Simulation summary

## C10H10O4S2 in P-1
HSE06 results
calculated least direct gap: 4.00 eV
calculated band gap with spin-orbit coupling: 3.83 eV

## intermetallic Au3In in I4/mmm
r2SCAN results
interband ε2 (0.5 eV): 23
interband ε2 (0.75 eV): 8.1
interband ε2 (1 eV): 40
interband ε2 (1.25 eV): 27
interband ε2 (1.5 eV): 20
interband ε2 (2 eV): 12

## Ag3GaBr2F6 in C2/m
r2SCAN results
field gradient Vzz (Ga): -3.78 ×10²¹ V/m²
field gradient's asymmetry (Ga): 0.44
quadrupole coupling size (Ga): 15.6 MHz
highest NQR line (Ga): 8.06 MHz
field gradient Vzz (Br): 28.8 ×10²¹ V/m²
field gradient's asymmetry (Br): 0.55

## scandium zinc sulfide (Sc6ZnS2) in P-62m, P-62m configuration, 0% heteroatomic pairs
r2SCAN results
density of states within about 0.4 eV of the Fermi level: 1.061 states/eV per atom

## Al2Si2O7 in P21/c, (010) surface, 4.7 Å film
HSE06 results
surface electron affinity: 2.87 eV

## Si(001) with a V3Sn overlayer
r²SCAN with HSE06 band edges results
remark: this method failed its lab check
electron barrier: 0.45 eV
hole barrier: 0.67 eV

## Al9CrO12(BO3)2 in P1
r²SCAN+U results
shear modulus: 84 GPa
Young's modulus: 216 GPa

## LaBi2O4Te in P4/mmm
r2SCAN results
remark: metallic, and in good metals electrons carry most of the heat
bulk over shear modulus: 2.16
longitudinal sound speed: 3.54 km/s
transverse sound speed: 1.89 km/s
mean sound speed: 2.12 km/s
Debye temperature: 232 K
minimum lattice thermal conductivity: 0.55 W/(m K)

## Ag5IO6 in R-3c
r2SCAN results
volume: 13.6 Å³ per atom
measured: volume 13.63 Å³/atom (diffraction)

## Sr4AuZn in P4/mmm
r2SCAN results
energy above hull: 36 meV/atom
cohesive energy: 2.34 eV/atom
density: 4.64 g/cm³
formation energy with spin-orbit coupling: -0.332 eV/atom

## WNbS4 in P-6m2
rVV10 results
lowest optical phonon at the zone centre (negative if imaginary): 23.34 cm⁻¹

## rutile MnF2
r2SCAN results
bulk modulus: 97 GPa
measured: bulk modulus 88.3 GPa (rutile, single crystal, 293 K, from measured elastic constants, ultrasonic light diffraction)

## hafnium zirconium boride (HfZr2B6) in P6/mmm
PBEsol + spin-orbit coupling results
electron phonon coupling lambda: 0.12
three lowest branches share of lambda: 15 %
superconducting temperature: 0.00 K
superconducting temperature anisotropic: 0.00 K
Sommerfeld coefficient with phonon enhancement: 2.2 mJ/(K² mol of formula units)
states of both spins at Fermi level: 0.09 per eV per atom

## Ag2CdZn3Ga2S8 in P1, Li on Cd's site
r²SCAN with HSE06 band edges results
remark: further charges may be stable
transition level above valence band (0/-1): 0.40 eV
transition level below conduction band (0/-1): 2.27 eV

## calcium yttrium magnesium sulfide (Ca2YMgS4) in P2/m
r2SCAN results
volume: 21.2 Å³ per atom

## P-3m1 HfS2(0001) on Pnma GeS(100)
r²SCAN+rVV10 with HSE06 band edges results
valence offset (film less substrate): -1.25 eV
conduction offset (film less substrate): -1.09 eV

## lanthanum copper silver germanide (La2Cu3AgGe4) in P-4m2
r2SCAN results
mean interband ε2 from 800 to 2500 nm: 33

## Sr2GeF8 in C2/m
r2SCAN results
remark: without LO-TO splitting
highest zone-center phonon frequency: 671 cm⁻¹

## yttrium titanium cobalt silicide (Y2TiCoSi2) in P-4m2
LDA results
density of states within about 0.2 eV of the Fermi level: 1.263 states/eV per atom
largest spin moment on one atom: 0.000 μB

## TiOF2 in C222_1
r²SCAN and r²SCAN+rVV10 results
remark: signs depend on the cell's orientation
Pockels coefficient (r52): 0.95 pm/V
Pockels coefficient (r41): -0.36 pm/V
Pockels coefficient (r63): -0.35 pm/V

## PbFI/TiNBr heterobilayer
r²SCAN+rVV10 with HSE06 band edges results
remark: this method failed a lab check: barrier for holes
hole barrier from the lower sheet into the upper: -0.023 eV

## calcium lutetium germanide (Ca5LuGe3) in Imm2, (010) facet
PBEsol results
work function: 2.74 eV

## rubidium tungsten fluoride (Rb2WF8) in Imm2
HSE06 results
calculated least direct gap: 5.41 eV
calculated band gap with spin-orbit coupling: 5.39 eV
calculated least direct gap with spin-orbit coupling: 5.39 eV

## intermetallic TiPd9In2 in P4/mmm
r2SCAN results
calculated band gap: 0.00 eV

## strontium gallium silicide (Sr3Ga2Si2) in Immm
r2SCAN results
unscreened plasma energy of free electrons: 2.48 eV
least unscreened plasma energy over polarisations: 1.01 eV
lowest plasmon: 0.75 eV
interband onset: 0.44 eV
width of clear window above plasmon: 0.00 eV
sunlight absorbed by an opaque piece: 59 %

## Ag2Ga2TeS3 (20-1) surface in C2, top layer S, then Ga, from the bulk band edges
HSE06 results
surface ionization energy: 6.22 eV

## intermetallic V3MnPd12 in P4/mmm
r2SCAN results
magnetisation: 0.068 T
spin polarisation at Fermi level: 15 %

## calcium silver oxide (CaAgO2) in Pmma
r2SCAN results
mean Bader basin volume (Ag): 15.8 Å³
mean Bader basin volume (Ca): 11.4 Å³
mean Bader basin volume (O): 13.0 Å³

## Sc11Mg9Rh4 in Cmmm
r2SCAN results
volume: 21.1 Å³ per atom

## C10H12N2O7 in P1
r²SCAN+rVV10 results
shear modulus: 9.5 GPa
Young's modulus: 24.8 GPa
Poisson ratio: 0.30
density: 1.67 g/cm³
hydrostatic bulk modulus: 15.8 GPa
universal anisotropy index: 7.2

## Y4Zr3O12 in P1, at 300 K
r2SCAN results
lattice thermal conductivity (a): 3.5 W/(m K)
lattice thermal conductivity (b): 2.9 W/(m K)
lattice thermal conductivity (c): 3.0 W/(m K)

## C14H15Cl2NS in P-1
r²SCAN+rVV10 results
elastic constant (C11): 20.2 GPa
elastic constant (C12): 9.1 GPa
elastic constant (C13): 8.9 GPa
elastic constant (C22): 21.8 GPa
elastic constant (C23): 8.2 GPa
elastic constant (C33): 17.9 GPa